First-principles data

When C2N2 (Pbca) is measured, the refractive index is 1.462 (film, at 670 nm, 100 K, two-laser interferometry). When C2N2 in Pbca (-2% biaxial strain in the (001) plane) is calculated with G0W0+BSE, the binding energy of the first direct exciton is 4.001 eV, the E<sub>opt</sub> (first bright exciton) is 6.400 eV and the refractive index at λ = 589 nm from the Bethe–Salpeter equation is 1.545.
We ran G0W0+BSE on C<sub>14</sub>H<sub>14</sub>N<sub>4</sub>O<sub>6</sub> in #2 and found that its binding energy of the first direct exciton is 1.508 eV and its refractive index at λ = 589 nm from the Bethe–Salpeter equation is 1.751.
We ran HSE06+BSE on LiYBr<sub>4</sub> in #10 and found that its binding energy of the first direct exciton is 0.804 eV and its refractive index at λ = 589 nm from the Bethe–Salpeter equation is 2.024.
Experiment gives SeO2 (P42/mbc) a refractive index of 1.76 (at 589 nm). We ran HSE06+BSE on SeO<sub>2</sub> in #26 and found that its binding energy of the first direct exciton is 1.275 eV, its E<sub>opt</sub> (first bright exciton) is 4.240 eV, its threshold energy for strong absorption (10 per micrometer) is 4.069 eV, its spectral reflectance at 589 nm is 13.11 % and its refractive index at 589 nm is 2.135.
We ran HSE06+BSE on CsBH<sub>2</sub>F<sub>2</sub> in #1 and found that its binding energy of the first direct exciton is 2.284 eV, its E<sub>opt</sub> (first bright exciton) is 5.364 eV and its refractive index at λ = 589 nm from the Bethe–Salpeter equation is 1.510.
When BaTiF<sub>6</sub> in #225 is calculated with HSE06+BSE, the binding energy of the first direct exciton is 3.965 eV, the E<sub>opt</sub> (first bright exciton) is 4.382 eV and the refractive index at λ = 589 nm from the Bethe–Salpeter equation is 1.516.
When CdSiF<sub>6</sub> in #148 is calculated with HSE06+BSE, the binding energy of the first direct exciton is 1.644 eV, the E<sub>opt</sub> (first bright exciton) is 6.352 eV and the refractive index at λ = 589 nm from the Bethe–Salpeter equation is 1.467.
When C<sub>2</sub>BrNO in #2 (on the lattice of C2ClNO) is calculated with G0W0+BSE, the binding energy of the first direct exciton is 2.618 eV, the E<sub>opt</sub> (first bright exciton) is 4.454 eV and the refractive index at λ = 589 nm from the Bethe–Salpeter equation is 1.735.